Q: What does r2SCAN+rVV10 shifted to the HSE06 gap give for Ga2ZrF6 [C2/m]?
A: The long-wavelength index of refraction is 1.85, the optical dielectric constant is 3.42, the real part of the complex refractive index at 589 nm is 1.96, the static electronic birefringence is 0.336, the birefringence at 589 nm is 0.494 and the Abbe coefficient is 8.9.

Q: What does r2SCAN meta-GGA give for NaLiO [P4/nmm]?
A: The basal-plane hole effective mass is 1.8 m_e and the hole effective mass along c is 21 m_e.

Q: What does HSE06 hybrid DFT give for AsTlF6 [R-3]?
A: The calculated band-gap energy is 2.12 eV.

Task: estimate the r2SCAN meta-GGA result for Zr2Nb2C3 [R-3m].
Answer: E_f -0.74 eV/atom

Q: What does r2SCAN meta-GGA give for MgZr [P-3m1]?
A: The ⟨q_Bader⟩(Mg) is 0.48 e.

Task: estimate the r2SCAN meta-GGA result for Hf4Rh3Zn [I4/mmm].
Answer: EFG tensor eigenvalue Vzz for Hf -8.03 ×10²¹ V/m², Hf quadrupolar asymmetry parameter ηQ 0.37, size of the Hf NMR quadrupolar coupling CQ 654 MHz, highest ν_NQR(Hf) 138 MHz, EFG tensor eigenvalue Vzz for Zn -2.49 ×10²¹ V/m² and Zn quadrupolar asymmetry parameter ηQ 0.00

As measured, unstrained YC2 (I4/mmm) has a volume of 13.95 Å³/atom (diffraction).
Task: estimate the r2SCAN meta-GGA result for tetragonal YC2 [I4/mmm] (-1% biaxial strain in the (001) plane).
Answer: cell volume per atom 13.7 Å³ per atom

Task: estimate the r2SCAN meta-GGA result for KNa3H4 [I4/mmm].
Answer: ab-plane effective electron mass 0.51 m_e and electron effective mass along the c axis 0.49 m_e

Q: What does r2SCAN+U give for MnO2 [I4/m]?
A: The EFG tensor eigenvalue Vzz for Mn is 1.07 ×10²¹ V/m², the Mn quadrupolar asymmetry parameter ηQ is 0.22, the size of the Mn NMR quadrupolar coupling CQ is 8.53 MHz and the highest ν_NQR(Mn) is 2.53 MHz.

Q: What does r2SCAN meta-GGA give for cristobalite-type BAsO4 [I-4]?
A: The average linear thermal expansion coefficient at 300 K is 5.2 ppm/°C, the average linear thermal expansion coefficient between 300 and 1000 K is 7.4 ppm/°C, the coefficient of thermal expansion at 300 K in the full quasiharmonic approximation is 5.2 ppm/°C, the Grüneisen parameter γ at 300 K is 0.40, the thermal pressure slope αV·KT at 300 K is 0.84 MPa/K and the zero-point lattice expansion ΔV/V is 1.05 % of volume.

Q: What does r2SCAN+rVV10 give for Ba2ScCl7 [P21]?
A: The shear modulus of elasticity is 10.4 GPa, the E is 27.7 GPa, the transverse contraction ratio is 0.34, the theoretical density is 3.43 g/cm3, the bulk modulus B is 27.4 GPa and the universal elastic anisotropy index is 0.66.

Q: What does HSE06 hybrid DFT give for SrPbMo2O8 [I-4] (-1.6% strain applied along the [001] axis)?
A: The a is 5.474 Å, the c is 11.91 Å, the theoretical density is 5.720 g/cm3, the nearest-neighbor distance averaged over all atoms is 1.902 Å, the shortest Pb–X distance (X in the first shell) is 2.600 Å and the distance from lead to the furthest atom in its first coordination sphere is 2.668 Å.